Calculated properties

We ran r2SCAN on AgSnGe₂Se₄ in Fmm2, #42 and found that its energy above hull (E_hull) is 73 meV atom⁻¹, its cohesive energy per atom is 3.22 eV atom⁻¹, its density of states at the Fermi level is 0.31 per eV per atom, its unenhanced Sommerfeld coefficient γ is 5.92 mJ/(mol K²), its theoretical density is 6.17 g/cm^3 and its formation energy per atom including spin-orbit coupling is -0.219 eV atom⁻¹.
Measurements on unstrained NiSi (Pnma) find a Sommerfeld coefficient of 1.73 mJ/(mol K²). We ran PBEsol+DMFT on nickel monosilicide (NiSi) in Pmmn, #59 (under +2.25% shear between [001] and [010]) and found that its Sommerfeld parameter γ is 1.362 mJ/(mol K²).
In the lab, NbS3 (distorted ZrSe3 type, P-1) shows a density of 4.143 g/cm³. We ran r2SCAN+rVV10 on niobium trisulfide (NbS3) in P2₁/m, #11 and found that its energy above hull (E_hull) is 49 meV atom⁻¹, its cohesive energy per atom is 4.92 eV atom⁻¹, its density of states at the Fermi level is 0.29 per eV per atom, its unenhanced Sommerfeld coefficient γ is 2.72 mJ/(mol K²) and its theoretical density is 4.32 g/cm^3.
We ran r2SCAN on ZrCuZn in P63/mmc and found that its energy above hull (E_hull) is 41 meV atom⁻¹, its cohesive energy per atom is 3.93 eV atom⁻¹, its density of states at the Fermi level is 0.54 per eV per atom, its unenhanced Sommerfeld coefficient γ is 3.81 mJ/(mol K²) and its theoretical density is 7.71 g/cm^3.
We ran r2SCAN on Ru₄Rh₇Pt in P1̄, #2 and found that its energy above hull (E_hull) is 33 meV atom⁻¹, its cohesive energy per atom is 5.73 eV atom⁻¹, its density of states at the Fermi level is 1.14 per eV per atom, its unenhanced Sommerfeld coefficient γ is 32.2 mJ/(mol K²), its theoretical density is 13.26 g/cm^3 and its formation energy per atom including spin-orbit coupling is 0.014 eV atom⁻¹.
When CsMnF4 in P4/n is calculated with r2SCAN+U, the CV at 50 K is 42.6 J/(mol K), the CV at 100 K is 78.0 J/(mol K), the CV at 200 K is 114.0 J/(mol K), the CV at 298 K is 129.6 J/(mol K), the CV at 600 K is 143.4 J/(mol K) and the CV at 1000 K is 147.6 J/(mol K).
When Th6Mn23-type Hf₆Co₂₃ is calculated with r2SCAN, the CV at 50 K is 148 J/(mol K), the CV at 100 K is 403 J/(mol K), the CV at 200 K is 609 J/(mol K), the CV at 298 K is 667 J/(mol K), the CV at 600 K is 708 J/(mol K) and the CV at 1000 K is 719 J/(mol K).
We ran PBEsol+DMFT on Hf2Ti4NiSb in Pm (+1.6% biaxial strain in the (100) plane) and found that its Sommerfeld parameter γ is 18.112 mJ/(mol K²).
In experiments on TiN (Fm-3m), the heat capacity is 37.07 J/(mol K) (rock-salt, 298 K). We ran r2SCAN on rock-salt titanium nitride (TiN) in Fm3̄m, #225 and found that its heat capacity at constant pressure (T = 300 K) is 37.8 J/(mol K), its specific heat (300 K) is 0.611 J/(g K) and its electronic specific heat Cel is 0.6 J/(mol K).
When Ni₄Cu₃ in I4/mmm, #139 (+1.5% equibiaxial strain in (001)) is calculated with PBEsol+DMFT, the Sommerfeld parameter γ is 65.835 mJ/(mol K²).
When Sc₂AsS in R3̄m, #166 is calculated with r2SCAN, the energy above hull (E_hull) is 6 meV atom⁻¹, the cohesive energy per atom is 5.34 eV atom⁻¹, the density of states at the Fermi level is 0.37 per eV per atom, the unenhanced Sommerfeld coefficient γ is 3.52 mJ/(mol K²) and the theoretical density is 4.27 g/cm^3.
We ran r2SCAN on CrMnZn in Imm2, #44 and found that its energy above hull (E_hull) is 0.0 meV atom⁻¹, its cohesive energy per atom is 2.81 eV atom⁻¹, its density of states at the Fermi level is 0.29 per eV per atom, its unenhanced Sommerfeld coefficient γ is 2.04 mJ/(mol K²) and its theoretical density is 6.70 g/cm^3.
We ran PBEsol+DMFT on TiIrPtAu in Pmmm and found that its Sommerfeld parameter γ is 2.524 mJ/(mol K²).
When Pt3Cd2Ga in R-3m is calculated with r2SCAN, the energy above hull (E_hull) is 0.0 meV atom⁻¹, the cohesive energy per atom is 4.18 eV atom⁻¹, the density of states at the Fermi level is 0.23 per eV per atom, the unenhanced Sommerfeld coefficient γ is 3.24 mJ/(mol K²), the theoretical density is 14.23 g/cm^3 and the formation energy per atom including spin-orbit coupling is -0.477 eV atom⁻¹.
When CsPd₂Cl₈ in P2/m, #10 is calculated with r2SCAN+rVV10, the energy above hull (E_hull) is 77 meV atom⁻¹, the cohesive energy per atom is 2.75 eV atom⁻¹, the density of states at the Fermi level is 0.10 per eV per atom, the unenhanced Sommerfeld coefficient γ is 2.8 mJ/(mol K²) and the theoretical density is 3.37 g/cm^3.
We ran r2SCAN on Sc2TiGaC in P4/mmm and found that its energy above hull (E_hull) is 52 meV atom⁻¹, its cohesive energy per atom is 5.36 eV atom⁻¹, its density of states at the Fermi level is 0.45 per eV per atom, its unenhanced Sommerfeld coefficient γ is 5.30 mJ/(mol K²) and its theoretical density is 4.41 g/cm^3.
When V4Pd5Pt4 in I4/m is calculated with r2SCAN, the energy above hull (E_hull) is 64 meV atom⁻¹, the cohesive energy per atom is 5.16 eV atom⁻¹, the density of states at the Fermi level is 0.77 per eV per atom, the unenhanced Sommerfeld coefficient γ is 23.8 mJ/(mol K²), the theoretical density is 13.26 g/cm^3 and the formation energy per atom including spin-orbit coupling is -0.393 eV atom⁻¹.
When Ti₃MoMn₂ in P4/mmm, #123 is calculated with r2SCAN, the energy above hull (E_hull) is 24 meV atom⁻¹, the cohesive energy per atom is 4.45 eV atom⁻¹, the density of states at the Fermi level is 1.15 per eV per atom, the unenhanced Sommerfeld coefficient γ is 16.20 mJ/(mol K²) and the theoretical density is 6.27 g/cm^3.
We ran r2SCAN on SrY₂Ir₂ in I4/mmm, #139 and found that its energy above hull (E_hull) is 83 meV atom⁻¹, its cohesive energy per atom is 5.47 eV atom⁻¹, its density of states at the Fermi level is 0.33 per eV per atom, its unenhanced Sommerfeld coefficient γ is 3.90 mJ/(mol K²), its theoretical density is 8.39 g/cm^3 and its formation energy per atom including spin-orbit coupling is -0.590 eV atom⁻¹.
When Y5NS5 in C2/m is calculated with r2SCAN, the energy above hull (E_hull) is 68 meV atom⁻¹, the cohesive energy per atom is 5.89 eV atom⁻¹, the density of states at the Fermi level is 0.27 per eV per atom, the unenhanced Sommerfeld coefficient γ is 6.9 mJ/(mol K²) and the theoretical density is 4.33 g/cm^3.
When Sc₄Ni₂Cu₃ in P3̄m1, #164 is calculated with r2SCAN, the energy above hull (E_hull) is 66 meV atom⁻¹, the cohesive energy per atom is 4.41 eV atom⁻¹, the density of states at the Fermi level is 0.63 per eV per atom, the unenhanced Sommerfeld coefficient γ is 13.41 mJ/(mol K²) and the theoretical density is 5.70 g/cm^3.
We ran r2SCAN on Y2Ir3CuGe4 in P-4m2 and found that its energy above hull (E_hull) is 53 meV atom⁻¹, its cohesive energy per atom is 5.62 eV atom⁻¹, its density of states at the Fermi level is 0.42 per eV per atom, its unenhanced Sommerfeld coefficient γ is 9.9 mJ/(mol K²), its theoretical density is 10.41 g/cm^3 and its formation energy per atom including spin-orbit coupling is -0.711 eV atom⁻¹.
Experimentally, Mg (P63/mmc) has a linear thermal expansion coefficient of 25.2 10⁻⁶/K (293 K, 99.8% pure), a Grüneisen parameter of 1.5, a heat capacity of 25.4 J/(mol K) (hexagonal, 273 to 373 K) and a standard entropy of 32.68 J/(mol K) (hcp (A3), 298 K). We ran PET-OMAD-S (machine-learned potential) on hexagonal close-packed magnesium (Mg) and found that its orientation-averaged linear thermal expansion coefficient αL(300 K) is 25.62 10⁻⁶/K, its average Grüneisen parameter at 300 K is 1.568, its heat capacity Cp at 300 K is 24.34 J/(mol K) and its 298.15 K entropy is 31.41 J/(mol K).
We ran r2SCAN on ScZrZn₄ in Immm, #71 and found that its energy above hull (E_hull) is 17 meV atom⁻¹, its cohesive energy per atom is 2.97 eV atom⁻¹, its density of states at the Fermi level is 0.65 per eV per atom, its unenhanced Sommerfeld coefficient γ is 9.18 mJ/(mol K²) and its theoretical density is 6.46 g/cm^3.
In the lab, NbC (Fm-3m) shows a Sommerfeld coefficient of 3 mJ/(mol K²) (from the normal state's heat capacity, on a pressed powder). When NbC in P-62m is calculated with PBEsol+DMFT, the Sommerfeld parameter γ is 4.526 mJ/(mol K²).
When MgNiZn in Cmcm, #63 is calculated with r2SCAN, quasi-harmonic to first order, at constant pressure, with the electrons' part, if any, the Cp(300 K) from r2SCAN is 72.3 J/(mol K).
When Na₂ZnGe₂Se₆ in I4/mcm, #140 is calculated with r2SCAN+rVV10, the vibrational entropy at 50 K is 73 J/(mol K), the vibrational entropy at 100 K is 176 J/(mol K), the vibrational entropy at 200 K is 330 J/(mol K), the vibrational entropy at 298 K is 431 J/(mol K), the vibrational entropy at 600 K is 617 J/(mol K) and the vibrational entropy at 1000 K is 756 J/(mol K).
When Sr₄ScO₅ in I4/m, #87 is calculated with PET-OMat, harmonic, on a structure that the potential relaxed and DFT didn't, the edge ratio ν_high/ν_low of the lowest-lying vibrational band gap predicted by an ML potential (1 for a gapless spectrum) is 1.1, the EZP (ML potential) is 43.3 meV atom⁻¹ and the S_vib (298 K, MLIP) is 282 J/(mol K).
When CaMgAu₄ in C2/m, #12 is calculated with r2SCAN, the energy above hull (E_hull) is 63 meV atom⁻¹, the cohesive energy per atom is 3.48 eV atom⁻¹, the density of states at the Fermi level is 0.32 per eV per atom, the unenhanced Sommerfeld coefficient γ is 4.50 mJ/(mol K²), the theoretical density is 11.97 g/cm^3 and the formation energy per atom including spin-orbit coupling is -0.558 eV atom⁻¹.
When Zr₃PdCu₂Al₃ in P6̄2m, #189 is calculated with r2SCAN, the energy above hull (E_hull) is 0.0 meV atom⁻¹, the cohesive energy per atom is 5.03 eV atom⁻¹, the density of states at the Fermi level is 0.44 per eV per atom, the unenhanced Sommerfeld coefficient γ is 9.27 mJ/(mol K²) and the theoretical density is 6.42 g/cm^3.
When Hf₃Nb₂Ga₃ in P6₃/mcm, #193 is calculated with r2SCAN, the energy above hull (E_hull) is 0.0 meV atom⁻¹, the cohesive energy per atom is 5.59 eV atom⁻¹, the density of states at the Fermi level is 0.36 per eV per atom, the unenhanced Sommerfeld coefficient γ is 6.80 mJ/(mol K²), the theoretical density is 10.52 g/cm^3 and the formation energy per atom including spin-orbit coupling is -0.537 eV atom⁻¹.
When K3CeY2Se6 in C2/m is calculated with r2SCAN+rVV10, the vibrational entropy at 50 K is 55 J/(mol K), the vibrational entropy at 100 K is 176 J/(mol K), the vibrational entropy at 200 K is 354 J/(mol K), the vibrational entropy at 298 K is 467 J/(mol K), the vibrational entropy at 600 K is 673 J/(mol K) and the vibrational entropy at 1000 K is 824 J/(mol K).